DFT results

Compound  Space group  System  Method  Remark  Result  expt.
CsK$_{2}$TeF  P4/mmm  -  r²SCAN+rVV10  -  average Bader volume per Cs atom 35.4 Å³; average Bader volume per K atom 22.8 Å³; average Bader volume per Te atom 64.2 Å³; average Bader volume per F atom 16.8 Å³  -
BaPdAuZn  R3m  -  DFT-r2SCAN  -  electric field gradient V$_{zz}$ at Ba -12.1 ×10²¹ V/m²; barium electric field gradient (EFG) asymmetry parameter 0.00; abs(C$_{Q}$) for Ba 69.1 MHz; highest ν$_{NQR}$(Ba) 34.5 MHz; electric field gradient V$_{zz}$ at Pd 6.87 ×10²¹ V/m²; palladium electric field gradient (EFG) asymmetry parameter 0.00  -
MoTe3  P21/c  -  r²SCAN+rVV10  -  Bader partial charge averaged over Mo sites 0.67 e; Bader partial charge averaged over Te sites -0.22 e  -
alpha-vanadium(V) oxide  -  O monovacancy, at (0.25, 0.1, 0.49), Wyckoff 4e, for the growth condition that minimizes the defect's E$_{f}$  r²SCAN+rVV10 with HSE06 band edges  further charges may be stable  formation energy (E$_{F}$ = E$_{g}$/2) -0.56 eV  -
La$_{2}$ZnS$_{4}$  Pnma  -  r²SCAN+rVV10  -  Bader partial charge averaged over La sites 1.97 e; Bader partial charge averaged over Zn sites 0.94 e; Bader partial charge averaged over S sites -1.22 e  -
EuTiO3  I4/mcm  -  DFT-r2SCAN  -  volume scaling exponent of the magnetic moment 0.03; bulk modulus B 192 GPa  bulk modulus 190.3 GPa (powder, 295 K, synchrotron diffraction in a diamond anvil cell)
ordered Cd$_{0.4}$Zn$_{0.6}$S$_{0.4}$Te$_{0.6}$  R3m  (0001) in-plane biaxial strain of +2%, no out-of-plane cell relaxation  DFT-r2SCAN  -  strain energy per atom 7.197 meV per atom; average in-plane stress (tensile positive) 2.230 GPa  -
Na$_{3}$CrO$_{4}$  I-42m  -  DFT (LDA)  -  total magnetic moment per atom 0.12 μ_B/atom  -